| Compound | Space group | Case | experimental value | Functional | Remark | Result |
|---|---|---|---|---|---|---|
| tetragonal Pb2TiNbO6 | P4/mmm, No. 123 | -4.5% uniaxial deformation along [110] | - | DFT (PBEsol) | - | DOS near EF (about ±0.2 eV) 0.230 states/eV per atom; σ_uniaxial (tensile > 0) -9.032 GPa |
| monoclinic VBr3 | C2/m, No. 12 | - | VBr3 (R-3): density = 4.41 g/cm³ (X-ray density) | r2SCAN+U | - | density 4.08 g/cm^3; ΔE vs. competing phases -55 meV atom⁻¹ |
| tetragonal AgAuPb4 | I422, No. 97 | - | - | MACE-MPA-0 (machine-learned potential) | - | formation energy -0.04 eV atom⁻¹ |
| hexagonal Er3Re2Si3 | P6_3/mcm, No. 193 | - | - | r2SCAN meta-GGA | - | V/N 17.8 A^3/atom |
| beta-PbO2 | - | under 6 GPa | - | DFT (PBEsol) | - | lowest zone-center optical phonon frequency (negative if imaginary) -82.56 1/cm |
| YGaGeO5 | Pbam | - | - | an optimally tuned hybrid (PBE-based) | - | optimally tuned short-range exact-exchange fraction 28.2 %; Wannier spread Ω of the orbital used for tuning 0.91 Å² |
| rhombohedral MgGeN2 | R-3m, No. 166 | -0.8% uniaxial deformation along [0001] | MgGeN2 (Pna21): band gap = 4.28 eV (film, optical transmittance) | r2SCAN meta-GGA | - | calculated energy gap 3.04 eV |
| monoclinic Al2InGaTeSe3 | Cm, No. 8 | atomically thin sheet, number of layers: 4 | - | MACE-MPA-0+D3(BJ) (machine-learned potential) | - | cleavage energy Ecl 0.26 J m-2 |
| monoclinic Na2ZnSnO4 | Pc, No. 7 | - | - | DFT (PBE) | - | density 4.02 g/cm^3; energy of cohesion 3.93 eV atom⁻¹ |
| tetragonal ordered NaBr0.5Cl0.5 | P4/mmm, No. 123 | - | - | DFT (PBEsol) | - | bulk modulus K 24 GPa |
| CdGa2S4 | P-3m1 | - | CdGa2S4 (I-4): volume = 22.37 Å³/atom (diffraction) | r2SCAN meta-GGA | - | V/N 22.2 A^3/atom |
| monoclinic Mg2TaN3 | C2/c, No. 15 | - | - | HSE06 hybrid DFT | - | calculated energy gap 2.69 eV |
| CaH2O2 | P-3m1 | sheet, 1 layer | - | vdW-DF-cx | - | E_vac − E_CBM 0.89 eV |
| Ge center in Al12Ga36N48 at +1% lattice strain | - | - | - | HSE (32% exact exchange) | - | ΔE vs. unstrained binaries 2 meV per cation |
| NaPd2O4 | R-3m | - | - | r2SCAN meta-GGA | - | density 6.33 g/cm^3; energy of cohesion 3.65 eV atom⁻¹; total density of states (TDOS) at EF 0.48 per eV per atom |
| Na2CoFe2O5 | Pc | - | - | r2SCAN meta-GGA | - | calculated minimum vertical gap between the valence and conduction bands 1.05 eV |
| orthorhombic BaMgS2 | P2_12_12_1, No. 19 | - | - | r2SCAN meta-GGA | - | density 3.27 g/cm^3; ΔE vs. competing phases 83 meV atom⁻¹; energy of cohesion 4.37 eV atom⁻¹ |
| cubic Th3InC | Pm-3m, No. 221 | - | - | DFT (PBEsol) | - | formation energy -0.30 eV atom⁻¹ |
| orthorhombic MoN | Cmce, No. 64 | spin polarization neglected | MoN (phase not stated): density = 9.18 g/cm³ | r2SCAN meta-GGA | - | density 9.06 g/cm^3; energy of cohesion 5.73 eV atom⁻¹; total density of states (TDOS) at EF 0.316 per eV per atom |
| BAlPSb | P3m1 | - | - | DFT (PBEsol) | - | density 4.090 g/cm^3; ⟨dNN⟩ 2.155 Å; unit cell dimension a 3.752 Å; lattice parameter c 6.343 Å; avg. NN distance at the B site (4 neighbors) 2.227 Å |
| tetragonal B2AlPSb2 | I-4m2, No. 119 | - | - | DFT (PBEsol) | - | density 4.805 g/cm^3; ⟨dNN⟩ 2.231 Å; unit cell dimension a 3.667 Å; lattice parameter c 16.61 Å; avg. NN distance at the B site (4 neighbors) 2.179 Å |
| tetragonal BaCaH4Ge2O8 | I-4, No. 82 | - | - | LAK | doubtful: it includes the strain energy of another functional's geometry | formation energy -1.97 eV atom⁻¹ |
| tetragonal TaW3 | P4/mmm, No. 123 | - | - | DFT (PBEsol) | - | ρ(300 K) 3.9 micro-ohm cm |
| cubic ScRhZn2 | Fm-3m, No. 225 | - | - | DFT (PBE) | - | density 7.45 g/cm^3; ΔE vs. competing phases 71 meV atom⁻¹; energy of cohesion 3.50 eV atom⁻¹; total density of states (TDOS) at EF 0.80 per eV per atom |
| AuCu3-type MgPd3 | - | - | - | AM05 | - | DOS near EF (about ±0.2 eV) 1.002 states/eV per atom |
| tetragonal InAl2As2Sb | I-4m2, No. 119 | - | - | PET-OMAD-S (machine-learned potential) | without LO-TO splitting | highest phonon wavenumber at q = 0 (without LO–TO splitting) 344 1/cm |
| cubic Ca2NF | Fd-3m, No. 227 | - | - | r2SCAN meta-GGA | - | calculated energy gap 2.28 eV |
| trigonal CuHf2Se4Br | P-3m1, No. 164 | - | - | a calculation of effective masses (r2SCAN on HSE06+D3's structure, without spin-orbit coupling) | - | hole effective mass in the heaviest direction 9.67 m0; vertical energy spacing from the valence band edge to the next band below 0.07 eV; minimum energy separation to the next conduction band for states near the CBM 0.04 eV; minimum VB1–VB2 splitting over states near the VBM 0.00 eV |
| rock-salt BaTe | Fm-3m | -2% biaxial strain in the (110) plane | BaTe (Fm-3m): bulk modulus = 29.4 GPa (high-pressure x-ray diffraction) | DFT (PBEsol) | - | bulk modulus K 36 GPa |
| monoclinic Hf5N4Se4 | P2/m, No. 10 | temperature: 300 | - | Boltzmann equation in PET-MAD, on a structure that the potential relaxed and DFT didn't | - | average lattice thermal conductivity at 300 K from the Boltzmann transport equation with a machine-learned potential 5.87 W/(m K); κph at 300 K along the most thermally conductive direction, from the BTE using a machine learning potential (MLP) 8.36 W/(m K); lattice contribution to the thermal conductivity at 300 K, minimized over direction (Boltzmann equation, ML interatomic potential) 3.09 W/(m K); κL anisotropy (max/min) at 300 K from the phonon BTE with an ML potential 2.71; average lattice thermal conductivity without isotope scattering at 300 K from the Boltzmann transport equation with a machine-learned interatomic potential 6.01 W/(m K); avg. phonon linewidth/frequency (300 K, BTE, ML potential) 0.9 % |
| tetragonal KPt4Si3 | P4/mmm, No. 123 | - | - | r2SCAN meta-GGA | - | density 11.04 g/cm^3; energy of cohesion 5.33 eV atom⁻¹; total density of states (TDOS) at EF 0.49 per eV per atom |
| tetragonal ScV2H7 | P4/nmm, No. 129 | - | - | r2SCAN meta-GGA | - | calculated energy gap 0.00 eV |